Simulation summary

With DFT-r2SCAN, we obtain for CdBaS2 (#63) a cell volume per atom of 27.7 A^3/atom. Measurements on CdBaS2 (Pnma) find a volume of 26.38 Å³/atom (diffraction).
Calculations on LuNaRb2Br6 (#87) with DFT-HSE06 yield a calculated band-gap energy of 5.69 eV.
Calculations on V2OSe2 (#139) with r2SCAN+rVV10 yield a largest atom-resolved magnetic moment of 1.25 μ_B, a μ_0M_s of 0.00 T, a magnitude of the spin polarization at the Fermi level of 0.0 % and an energy by which FM order is favored over the best competing order of -36 meV per magnetic atom.
Calculations on AlInNb6 (#210) with DFT-r2SCAN yield a mass density of 8.00 g cm⁻³, a crystal binding energy relative to isolated atoms of 5.73 eV/atom and an electronic density of states at the Fermi level N(EF) of 1.41 per eV per atom.
With r2SCAN+rVV10, we obtain for InNaTeSe (#69) a calculated band-gap energy of 1.58 eV.
Calculations on TiWRuAl (F-43m) with DFT-PBEsol yield a min. optical phonon freq. at Γ (imag. as negative) of 138.5 cm-1.
Calculations on Ta3Co2PtSn3 (Imm2) with DFT-r2SCAN yield a mass density of 12.20 g cm⁻³, a crystal binding energy relative to isolated atoms of 5.68 eV/atom and an electronic density of states at the Fermi level N(EF) of 0.50 per eV per atom.
Calculations on MnSm2N3 (#71) with DFT-PBE yield a mass density of 8.03 g cm⁻³, an energy above the convex hull of competing phases of -36 meV atom⁻¹ and an electronic density of states at the Fermi level N(EF) of 0.48 per eV per atom.
Calculations on Pd3TeO6 (R3) with CHGNet 0.3.0 (machine-learned potential) (remark: doubtful: it relaxed to a cell whose proportions differ from the given one's by over 8%) yield a cell volume per atom of 12.6 A^3/atom.
With WC, we obtain for natroxalate (NaCO2) (uniaxial strain ε = -0.5% along [010]) an electron effective mass of 3.11 m_0.
With MACE-MPA-0 (machine-learned potential), we obtain for the (001) surface plane of rock-salt CdO (16.3 Å thin film) a surface energy σ of 0.51 J m-2. In experiments on CdO (Fm-3m), the mean surface energy is 0.5 J/m² (rough surface enthalpy from heat of dissolution of powder, heat of solution calorimetry).
With DFT-r2SCAN, we obtain for MoWO6 (#7) a mass density of 5.91 g cm⁻³, an energy above the convex hull of competing phases of 4 meV atom⁻¹ and a crystal binding energy relative to isolated atoms of 6.02 eV/atom.